Calculated properties

rutile-type silicon(IV) oxide (-1% axial strain in the [100] direction) was studied in PET-OMAD-S (machine-learned potential), where its volume equals 7.8 Å³/atom. When unstrained SiO2 (P42/mnm) is measured, the volume is 7.75 Å³/atom (diffraction).
K5Cl3Br2 [R-3m] was studied in WC, where its hole conductivity effective mass (directional harmonic mean) equals 1.874 m_e.
the strontium tin nitride SrSnN2 [R-3m] was studied in HSE06, where its computed smallest valence-to-conduction band separation at the same k-point equals 2.16 eV.
Within PBE, the cesium silver samarium telluride CsAgSm2Te4 [Cmcm] (non-spin-polarized) is found to have a density ρ of 6.03 g/cm3.
A (110) slab of lead copper oxide PbCu2O2 [C2/c] (alternative termination) was studied in r2SCAN+rVV10 (remark: may be polar), where its γ_surf equals 0.91 J m⁻².
Within r2SCAN, intermetallic CaHg3 [P63/mmc] is found to have a formation energy of -0.43 eV atom⁻¹. When it is measured, the formation enthalpy is -180 kJ/mol (298 K, Knudsen effusion mass spectrometry).
Within r2SCAN, LaAuGe [P63mc] (+0.8% uniaxial strain along [0001]) is found to have a lattice constant a of 4.481 Å, a unit cell dimension c of 8.281 Å, a density ρ of 9.422 g/cm3, a mean nearest-neighbor separation of 2.803 Å, a shortest Ge–neighbor distance in the first coordination shell of 2.600 Å and a largest Ge–ligand distance in the first coordination shell of 2.600 Å. As measured, unstrained LaAuGe (P63mc) has a = 4.462, c = 8.161 Å (diffraction).
the tantalum niobium oxide TaNbO5 [Pm] (+3% strain along the [001] axis, no transverse cell relaxation) was studied in vdW-DF-cx, where its computed minimum direct band gap equals 2.296 eV.
ScNiP [P-6m2] was studied in r2SCAN, where its volume equals 14.8 Å³/atom.
Within PBEsol, Zr2VN3 [P-3m1] (remark: doubtful) is found to have a wavenumber of the lowest-lying optical phonon at the Brillouin zone centre (negative if imaginary) of 151.4 cm-1.
Within r2SCAN+rVV10, MgSiO2(OH)2 [P21/c] is found to have a density ρ of 3.50 g/cm3, an energy relative to competing phases of 126 meV atom⁻¹ and an atomization energy per atom of 5.08 eV atom⁻¹. Experimentally, MgSiO2(OH)2 (phase H, Pnnm) has a density of 3.47 g/cm³.
intermetallic HgPb5Bi2 [I4/mmm] was studied in r2SCAN+rVV10, where its net spin moment equals 0.00 μ_B/atom.
Within r2SCAN, Eu2HF3 [Pmn21] is found to have a density ρ of 6.81 g/cm3, an energy relative to competing phases of 16 meV atom⁻¹ and an atomization energy per atom of 4.78 eV atom⁻¹.
Ca5Ti5Ge2F38 [P-1] was studied in r2SCAN+U, where its net spin moment equals 0.00 μ_B/atom.
A nanosheet of boron nitride (BN) [Fmm2] (5-layer-thick film) was studied in HSE06@PBE, where its computed minimum direct band gap equals 5.813 eV. When BN (hexagonal (layered), P63/mmc) is measured, the smallest direct gap is 6.42 eV (film, 300 K, photocurrent excitation spectroscopy).
Within PBE, Ti10Mo3Al7 [R-3m] is found to have a formation energy of -0.34 eV atom⁻¹.
Within r2SCAN, intermetallic Fe2CoNi [Pm-3m] is found to have a volume of 11.4 Å³/atom.
Within HSE06, MgZnSbN3 [Cmc21] is found to have a computed smallest valence-to-conduction band separation at the same k-point of 1.71 eV.
CsNi2Se3 [R-3m] was studied in HSE06, where its computed smallest valence-to-conduction band separation at the same k-point equals 1.07 eV.
Within r2SCAN+rVV10, the calcium copper iodide CaCuI3 [C2/m] is found to have a density ρ of 4.63 g/cm3, an energy relative to competing phases of 61 meV atom⁻¹ and an atomization energy per atom of 3.27 eV atom⁻¹.
lutecium (Lu) [P63/mmc] (biaxial ε_∥ = +1%, (0001) plane) was studied in MACE-MPA-0 (machine-learned potential) (remark: without LO-TO splitting), where its ω_max(Γ) equals 69 cm-1.
the gadolinium zirconium nitride GdZrN2 [R-3m] was studied in r2SCAN, where its incompressibility equals 210 GPa.
Within r2SCAN+rVV10, the lithium silver chloride LiAgCl2 [P4/mmm] is found to have a frequency of the lowest-lying optical mode of 46 cm-1, a lowest polar transverse optical phonon frequency ω_TO of 46 cm-1 and a wavenumber span over which the real part of the dielectric function ε_1 is negative, within 30 to 330 cm⁻¹ of 112 cm-1.
Within PBEsol, ordered Sn0.5Si0.5O2 [I41/amd] is found to have a total (electronic + ionic) dielectric constant of 12.0.
Within r2SCAN, the sodium lithium copper sulfide Na2Li2Cu4S5 [R-3m] is found to have a minimum principal-axis plasma energy ħω_p,min of 0.54 eV, a flat-surface absorptance averaged over the solar spectrum of 64 % and a ratio of the second-largest to the largest principal plasma energy of 1.
cubic dimagnesium germanide was studied in HSE06, where its computed band-gap energy equals 0.52 eV. Experimentally, Mg2Ge (Fm-3m) has a band gap of 0.54 eV (polycrystal).
A C dopant on a N site (C_N) (site 4 of 4) in trigermanium tetranitride (Ge3N4) [P31c] (substituted fraction x = 1/16) was studied in PBE, where its computed highest occupied to lowest unoccupied eigenvalue gap equals 1.001 eV.
the scandium nickel silicide Sc6NiSi3 [Cmcm] (non-spin-polarized) was studied in PBE, where its density ρ equals 3.59 g/cm3, its atomization energy per atom equals 4.97 eV atom⁻¹ and its density of states at the Fermi level equals 0.76 per eV per atom.
Within r2SCAN, Sr2MgOsO6 [I4/m] is found to have a net spin moment of 0.20 μ_B/atom.
CoIrS3 [Pna21] was studied in HSE06, where its computed band-gap energy equals 1.11 eV.
Within r2SCAN, Li2CuP2 [P4/mbm] is found to have a density ρ of 3.22 g/cm3, an energy relative to competing phases of 46 meV atom⁻¹, an atomization energy per atom of 3.29 eV atom⁻¹ and a density of states at the Fermi level of 0.25 per eV per atom.
Within SevenNet-0 (machine-learned potential), TiMoCo6 [P4/mmm] is found to have a wavenumber of the lowest-lying optical phonon at the Brillouin zone centre (negative if imaginary) of 99.77 cm-1.